DFT results

We ran SG4 on AuIrO$_2$ (P6$_3$/mmc) and found that its lowest optical phonon at the zone centre (negative if imaginary) is 32.58 cm⁻¹. We ran r2SCAN on Mg2Ag5Sn (I4/mmm) and found that its nearest neighbours (Ag–Ag) is 2.93 Å, its nearest neighbours (Ag–Sn) is 2.93 Å and its nearest neighbours (Mg–Ag) is 2.93 Å. When KAgHg2Cl8 (P-1) is calculated with r2SCAN+rVV10, the mean Bader charge (K) is 0.87 e, the mean Bader charge (Ag) is 0.95 e, the mean Bader charge (Hg) is 0.90 e and the mean Bader charge (Cl) is -0.45 e. We ran r2SCAN on V$_3$GaAl (C2/m) and found that its mean Bader basin volume (V) is 13.3 Å³, its mean Bader basin volume (Ga) is 17.5 Å³ and its mean Bader basin volume (Al) is 14.5 Å³. We ran PBEsol on Y$_3$InO$_6$ (R3) and found that its shear modulus (Hill average) is 60.09 GPa, its Young's modulus (Hill average) is 159.0 GPa, its highest zone-centre vibration of the computed cell is 578.4 cm⁻¹, its energy of mixing from In2O3 and Y2O3 in the R-3c structure is 16.33 meV/atom, its Poisson's ratio (Hill average) is 0.323 and its longitudinal speed of sound in a polycrystal is 6.350 km/s. When NaMg4Pd5 (P4/mmm) is calculated with r2SCAN, the mean Bader charge (Na) is 0.76 e, the mean Bader charge (Mg) is 1.58 e and the mean Bader charge (Pd) is -1.42 e. We ran r2SCAN on CaYPd4Al2 (P-6m2) and found that its unscreened plasma energy of free electrons is 5.41 eV, its least unscreened plasma energy over polarisations is 4.29 eV, its lowest plasmon is 11.87 eV, its plasmonic quality −ε1/ε2 at 633 nm is 0.85, its sunlight absorbed by an opaque piece is 33 % and its daylight through a 10 nm film is 51 %. Measurements on TaO2 (I41/a) find a volume of 11.31 Å³/atom (diffraction). When rutile tantalum(IV) oxide (P4$_2$/mnm) is calculated with r2SCAN, the volume is 11.7 Å³ per atom.